DFT results

formula	space group	system	functional	remark	result	measured
tetragonal Heusler SnFeRh2	-	-	DFT-r2SCAN	-	magnetization 0.81 T; P(E_F) -8 %	saturation moment per atom 0.925 μB (tetragonally distorted Heusler, 4.2 K)
4H hexagonal Ag	-	-	GFN1-xTB (tight binding)	-	atomic volume 18.9 Å³ per atom	volume 18.04 Å³/atom (diffraction)
C15H12N2O2	P2_1, No. 4	-	DFT-HSE06	-	calculated minimum direct band gap 3.66 eV; calculated E_g (with SOC) 3.53 eV	-
RuRh2Al8	Immm	-	DFT-r2SCAN	-	ε″ (interband, 3 eV) 19; ε″ (interband, 5 eV) 15	-
ZnPd2Fe	P4/mmm, No. 123	-	DFT-r2SCAN	-	mean imaginary part of the interband dielectric function from 800 to 2500 nm 25	-
Ag2Mg2In2TeSe5	P1	-	HISS+SOC	-	calculated band-gap energy 1.59 eV	-
Y2Mg3Cu9	C222	-	DFT-r2SCAN	-	EFG V_zz (Y) -1.72 ×10²¹ V/m²; quadrupole asymmetry parameter for yttrium 0.15	-
In4Mg2Sr	I4/mmm, No. 139	-	DFT-r2SCAN	-	compression modulus 42 GPa	-
Cr4Mo3V2	P-3m1, No. 164	(10-10) slab, 3.6 Å thick	PET-OMat-S (machine-learned potential)	-	surface energy per unit area 2.90 J m-2	-
Ni14NbTi	P4/mmm, No. 123	-	r²SCAN + SOC	-	Ti orbital magnetic moment (spin quantization axis along c) -0.003 Bohr magnetons; Nb orbital magnetic moment (spin quantization axis along c) -0.003 Bohr magnetons; titanium orbital moment m_orb for S ∥ a -0.003 Bohr magnetons; niobium orbital moment m_orb for S ∥ a -0.003 Bohr magnetons	-
GaAgSc	C2/m, No. 12	-	DFT-r2SCAN	-	EFG V_zz (Ga) 6.62 ×10²¹ V/m²; quadrupole asymmetry parameter for gallium 0.37; Ga quadrupolar coupling constant C_Q (absolute value) 27.4 MHz; highest zero-field quadrupole resonance frequency of the Ga nuclei 14.0 MHz	-
4H-SiC with a Ta0.8Ba0.2O2.2 overlayer	-	-	r²SCAN with hybrid band edges	a learned potential made the glass; this method failed a lab check: barrier for electrons	conduction band offset (Ta0.8Ba0.2O2.2 relative to 4H-SiC) 0.326 eV	-
Ni(001) deposited on LiTaO3(10−10) (lithium niobate structure)	-	-	r²SCAN+rVV10	-	interfacial distance 1.85 Å	-
KMnC3N3	P2_1/c, No. 14	-	DFT-r2SCAN	-	average vibrational frequency of the potassium atoms 91 cm-1; average vibrational frequency of the manganese atoms 248 cm-1; average vibrational frequency of the carbon atoms 701 cm-1; average vibrational frequency of the nitrogen atoms 528 cm-1	-
Ni4PaLi	F-43m, No. 216	-	DFT-r2SCAN	-	6d orbital population per Pa atom (occupied states) 3.8; centroid of the occupied Pa 6d PDOS (E_F = 0) -3.05 eV; 5f orbital population per Pa atom (occupied states) 1.7; centroid of the occupied Pa 5f PDOS (E_F = 0) -1.73 eV; 3d orbital population per Ni atom (occupied states) 8.8; centroid of the occupied Ni 3d PDOS (E_F = 0) -2.19 eV	-
ZnMgS2	Pmc2_1, No. 26	-	DFT-r2SCAN	-	Mg root mean square displacement (1D RMSD) at 0 K 0.059 Å; Zn root mean square displacement (1D RMSD) at 0 K 0.048 Å; S root mean square displacement (1D RMSD) at 0 K 0.052 Å	-